The 119Sn Mössbauer spectrum of Y4SnGeN2 in P-6m2 was studied in DFT (r2SCAN), where its Sn Mössbauer shift δ (w.r.t. CaSnO₃ or SnO₂) equals 2.18 mm/s, its ΔEQ(Sn) equals 2.90 mm/s, its Vzz(Sn) equals -35.0 ×10²¹ V/m² and its (Vxx − Vyy)/Vzz at the Sn site equals 0.00.
monoclinic Sr₂Ca in Cm was studied in DFT (r2SCAN), where its electron count per formula unit in the interstitial region equals 0.11.
Within DFT (r2SCAN), monoclinic Y₆Si₂C in P2₁/c is found to have a local magnetic moment on C of -0.05 Bohr magnetons.
Within TPSS, cubic YbAg₂ in Fd-3m is found to have an electronic density of states near the Fermi level (within about 0.2 eV) of 0.648 states/eV per atom.
orthorhombic Y₂TeS₂ in Immm was studied in r2SCAN+rVV10, where its electron effective mass along a equals 0.28 m_e, its electron effective mass along [001] equals 0.64 m_e and its conduction-band effective mass along b equals 1.2 m_e.
Within DFT (r2SCAN), Zn2SiO4 in Pc is found to have a total magnetic moment per atom of 0.00 μB per atom.
monoclinic Sc₈Fe₂Pt in C2/m was studied in DFT (r2SCAN), where its average volume per atom equals 20.7 A^3/atom.
TiAl2 on β-Ga2O3(100) was studied in r2SCAN with HSE06 band edges (remark: this method failed its lab check), where its n-type SBH equals 0.00 eV and its p-type SBH equals 4.18 eV.
VFePd6 in P4/mmm was studied in DFT (r2SCAN), where its ρλ along the worst axis equals 36.6 ×10⁻¹⁶ Ω m² and its degree of transport spin polarisation equals 24 %.
trigonal Ni₂GaTe₃ in P-3m1 was studied in r2SCAN+rVV10, where its ρλ along the worst axis equals 39.2 ×10⁻¹⁶ Ω m².
monoclinic TlCoVS₃ in P2₁/m was studied in DFT (r2SCAN), where its electron effective mass for density of states calculations equals 3.7 m_e, its conduction-band effective DOS at 300 K equals 1.8e+20 cm^-3, its E(next same-spin CB) − E(lowest CB) equals 0.00 eV, its hole eff. mass equals 2.9 m_e, its DOS effective mass m*_DOS (holes) equals 4.7 m_e and its effective density of states for holes at T = 300 K equals 2.6e+20 cm^-3.
Within DFT (r2SCAN), Sr2AgSn2 in C2/m is found to have a formation energy of -0.65 eV atom⁻¹.
Within DFT (r2SCAN), tetragonal Sc₂VAsO₈ in I-4 (uniaxial [001] strain of +1%) is found to have an electron effective mass m* of 3.47 m_e.
rhombohedral CdGaSbTe in R3m (biaxially strained by +1.5% in the (0001) plane) was studied in DFT (PBEsol), where its wavenumber of the lowest-lying optical phonon at the Brillouin zone centre (negative if imaginary) equals 33.86 cm⁻¹.
Within DFT (r2SCAN), CaBe2Ge2-type UCo₂P₂ is found to have a highest phonon frequency ω_max of 400 cm⁻¹, a phonon band centre of 234 cm⁻¹, a Debye temperature from the mean lattice vibrational frequency of 450 K, a max. phononic bandgap width of 13 cm⁻¹, an E_ZPE of 43.6 meV per atom and a specific heat cv at 298 K of 0.264 J g⁻¹ K⁻¹.
Within r2SCAN+rVV10, hexagonal CrSeS in P6₃mc is found to have an rms displacement of Cr along c at 298 K of 0.099 angstrom, a r.m.s. amplitude of thermal vibration of Cr transverse to the c-axis at T = 298 K of 0.076 angstrom, an rms displacement of Se along c at 298 K of 0.097 angstrom, a r.m.s. amplitude of thermal vibration of Se transverse to the c-axis at T = 298 K of 0.087 angstrom, an rms displacement of S along c at 298 K of 0.098 angstrom and a r.m.s. amplitude of thermal vibration of S transverse to the c-axis at T = 298 K of 0.087 angstrom.
monoclinic ordered Hf₀.₂₅Ti₀.₇₅O₂ in Cm (biaxially strained by +2% in the (100) plane) was studied in DFT (r2SCAN), where its strain-induced change in total energy equals 8.326 meV per atom and its half-trace of the in-plane stress tensor (compression negative) equals 5.601 GPa.
Within hybrid DFT (HSE06), cubic dicalcium silicide (Ca₂Si) in Fm-3m is found to have a formation energy of -0.48 eV atom⁻¹. Experimentally, Ca2Si (Pnma) has a formation enthalpy of -168 kJ/mol (powder, 298 K, Knudsen effusion mass spectrometry and microbalance).
Within r2SCAN with HSE06 band edges, La incorporated on the Ca sublattice (LaCa) in monoclinic Ca₉CdO₁₀ in C2/m (Wyckoff site 4h, x = 0, y = 0.3, z = 0.5) (remark: further charges may be stable) is found to have a number of singly occupied orbitals in the +1 charge state of 0.00 and a number of singly occupied orbitals in the 0 charge state of 1.
Within DFT (r2SCAN), orthorhombic ScHfCo₁₀ in Pmmm is found to have an absolute local spin moment on Sc including SOC of 0.38 Bohr magnetons, an absolute local spin moment on Hf including SOC of 0.35 Bohr magnetons and a net spin magnetisation including spin-orbit coupling of 15.31 μB per formula unit.
Within r2SCAN+U, orthorhombic Cs₂Li₃FeO₄ in Ibam is found to have an energy above hull (E_hull) of 0.0 meV per atom and a D_calc of 4.50 g/cm3.
orthorhombic La₆ScMg₅ in Cmmm was studied in DFT (r2SCAN), where its rigidity modulus equals 19.9 GPa, its Young's modulus equals 50.1 GPa, its ν equals 0.26, its D_calc equals 4.39 g/cm3, its B equals 34.3 GPa and its universal anisotropy index A^U equals 2.8.
tetragonal Y₂RuNi₃P₄ in P-4m2 was studied in hybrid DFT (HSE06), where its electronic density of states near the Fermi level (within about 0.4 eV) equals 0.314 states/eV per atom.
Within DFT-LDA, rhombohedral Hf₂CCd in R3m (in the unit cell of Hf₂CSn) is found to have an electronic density of states near the Fermi level (within about 0.2 eV) of 0.592 states/eV per atom and a mean Fermi velocity ⟨vF⟩ of 3.254 10⁵ m/s.
GeSi3 in P-4m2 was studied in DFT (r2SCAN), where its lattice parameter a equals 3.883 angstrom, its c-axis length equals 5.488 angstrom, its D_calc equals 3.148 g/cm3, its mean nearest-neighbour distance equals 2.369 angstrom, its minimum first-shell coordination distance d_min of Ge equals 2.393 angstrom and its longest Ge–neighbour distance in the first coordination sphere equals 2.393 angstrom.
Within r2SCAN+rVV10, tetragonal lead monoselenide (PbSe) in I4/mmm is found to have an average volume per atom of 30.9 A^3/atom. Measurements on PbSe (Fm-3m) find a volume of 28.71 Å³/atom (diffraction).
Within DFT (r2SCAN), the 193Ir Mössbauer spectrum of orthorhombic Sc₆CoIr₅ in Cmmm is found to have a mean IS (vs. metallic Ir) of 1.32 mm/s.
Within r2SCAN shifted to the HSE06 gap, cobaltite (cobalt arsenide sulfide) is found to have a theoretical absorption onset energy minus bandgap of 0.36 eV, a direct absorption onset at α = 10 μm⁻¹ of 2.32 eV, an optical absorption coefficient for vertical transitions at a wavelength of 589 nm of 0.00 per μm and an ideal PCE at 0.5 μm absorber thickness (direct transitions only) of 15.9 %.
rhombohedral LaC₃O₆H₃ in R3m was studied in DFT (PBEsol), where its wavenumber of the lowest-lying optical phonon at the Brillouin zone centre (negative if imaginary) equals 109.3 cm⁻¹, its average electronic part of the relative permittivity equals 3.126, its isotropically averaged refractive index n(λ → ∞) equals 1.768 and its birefringence Δn (ne − no) equals -0.018.
CsAgO (110) on top of PtS₂ (0001) was studied in r2SCAN+rVV10, where its W_sep equals 0.36 J/m2, its shortest film–substrate distance equals 3.52 angstrom and its interface dipole equals -1.99 eV.
Electron carriers in orthorhombic BaTeS₂ in Imm2 was studied in r2SCAN + SOC (remark: The undoped crystal's own electrons and holes change the coefficient by 10 μV/K or more up to 10¹⁸ per cm³ at 900 K, and the second set's often at heavier doping and lower temperature too. Those values hang on the gap, and on giving electrons and holes the same relaxation time. r2SCAN usually makes a gap too narrow. HSE06 gives these bands a gap of 1.64 eV), where its Seebeck coefficient at 600 K and a carrier concentration of 1e+18 cm⁻³ equals -664 uV/K, its Seebeck coefficient at 600 K and a carrier concentration of 1e+19 cm⁻³ equals -466 uV/K, its Seebeck coefficient at 600 K and a carrier concentration of 1e+20 cm⁻³ equals -275 uV/K and its Seebeck coefficient at 600 K and a carrier concentration of 1e+21 cm⁻³ equals -120 uV/K.
Within r2SCAN+rVV10, CdBeTe2 in I-42d is found to have a theoretical smallest direct gap including spin–orbit coupling (SOC) of 2.07 eV.